With r2SCAN+U, we obtain for MoTaO5 (space group C2/c, monoclinic) a total magnetic moment per atom of 0.1 μB per atom.
With r2SCAN+U, we obtain for TlCr2OsO8 (space group Cmmm) a cell volume per atom of 11 Å3/atom.
Calculations on WBiBaKO6 (space group P2_1/m, monoclinic) with r2SCAN meta-GGA yield a theoretical band gap of 3.2 eV.
Calculations on Li3Sn2 (space group P21/m) with r2SCAN meta-GGA yield a 5s-projected local density of states at the Fermi level per eV per tin atom of 0.046 and a 5p-projected local density of states at the Fermi level per eV per tin atom of 0.32.
With DFT (PBEsol), we obtain for HoOH (space group F-43m, cubic) a length of lattice vector a of 5.218 angstrom, a crystal density of 8.507 g/cm³, an average distance from each atom to its closest neighbor of 2.259 angstrom and a mean bond length at the Ho site for 8-fold coordination of 2.259 angstrom. Experiment gives it a = 5.276 Å (powder diffraction).
With r2SCAN meta-GGA, we obtain for Ga2Tb3 (space group I4/mcm, tetragonal) a minimum Ga–Ga interatomic distance of 2.77 angstrom and a dNN(Tb–Ga) of 2.92 angstrom.
Calculations on NaTlInCl3 (space group P21/m) with r2SCAN+rVV10 yield a valence-band separation Ev1 − Ev2 of 1.77 eV.
With r2SCAN with HSE06 band edges, we obtain for indium on the tin site in SnHfSi2O7 (space group C2, monoclinic) a (-/+) charge transition level above the VBM of 2.30 eV and a (-/+) charge transition level below the CBM of 1.86 eV.
Calculations on MnMgO2 (space group R-3m, rhombohedral) (double counting: following, bands: pbesol, kelvin: 600) with PBEsol+DMFT at 600 K yield a magnetic-ion contribution to the states at the poorer edge of the DMFT gap (0 if there is no gap or a wide band sets it) of 0.00 %.
Calculations on anatase-type ZrO2 (space group I41/amd) with SevenNet-l3i5 (machine-learned potential) yield a cell volume per atom of 15 Å3/atom. In experiments on ZrO2 (P21/c), the volume is 11.88 Å³/atom (diffraction).
Calculations on Pt5TaMg4 (space group P4/mmm, tetragonal) with r2SCAN meta-GGA yield a Re εr at 633 nm wavelength of -8.7 and an imaginary part of the relative permittivity at 633 nm of 16.
With HSE06 hybrid DFT, we obtain for CuSr2O2Cl (space group R-3m, rhombohedral) an electronic part of the relative permittivity (εel) of 3.22, an optical refractive index of 1.79, a birefringence δ of 0.072, a normal-incidence reflectance below the band gap of 0.081 and an electronic polarizability αe of 12.9 Å³ per formula unit.
With r2SCAN meta-GGA, we obtain for Pt9Zn2Sb (space group P4/mmm) a 5d-projected local density of states at the Fermi level per eV per platinum atom of 0.67, a 3d-projected local density of states at the Fermi level per eV per zinc atom of 0.009, a 5s-projected local density of states at the Fermi level per eV per antimony atom of 0.013 and a 5p-projected local density of states at the Fermi level per eV per antimony atom of 0.11.
With r2SCAN meta-GGA, we obtain for Si3As4 (space group P-43m, cubic) (remark: without LO-TO splitting) a highest phonon wavenumber at q = 0 (without LO–TO splitting) of 432 cm-1.
Calculations on Cu2CdSiSe2S2 (space group C2) with r2SCAN meta-GGA yield an elastic modulus c11 of 108 GPa, an elastic modulus c12 of 62.4 GPa, an elastic modulus c13 of 47.3 GPa, an elastic modulus c22 of 101 GPa, an elastic modulus c23 of 64.7 GPa and an elastic modulus c33 of 111 GPa.
Calculations on PtHfIrO6 (space group Pmn21) with r2SCAN meta-GGA (remark: without spin-orbit coupling) yield a theoretical band gap of 0.2 eV.